Q: What does HSE06 give for Sm₃Tb₅N₈ [R-3m] (remark: 4f levels left out)?
A: The calculated Eg is 0.7 eV.

Q: What does HSE06 give for LiSbS₂ [C2/m]?
A: The calculated Eg is 2.2 eV.

Task: estimate the GW (G0W0@r²SCAN) result for Bi4O7 [P-1].
Answer: calculated Eg 2.3 eV
Measurements on it find a band gap of 1.89 eV (optical gap quoted from earlier work).

Q: What does PBEsol+SOC give for MnRuAs₄ [P2/m]?
A: The calculated Eg is 0.0 eV.

Q: What does HSE06 give for C₄H₄Li₂O₆ [Cc]?
A: The calculated Eg is 6.2 eV.

Task: estimate the r²SCAN result for Y₃Rh₉GeB₂ [P-3m1].
Answer: calculated Eg 0.0 eV

Task: estimate the r²SCAN result for Cs₃PSeS₂ [Cm].
Answer: calculated Eg 2.6 eV

Task: estimate the RS-DDH result for Ga₂Al₂P₃Sb [R3m] (+6.75% shear strain between [0001] and [1-100]).
Answer: calculated Eg 0.7 eV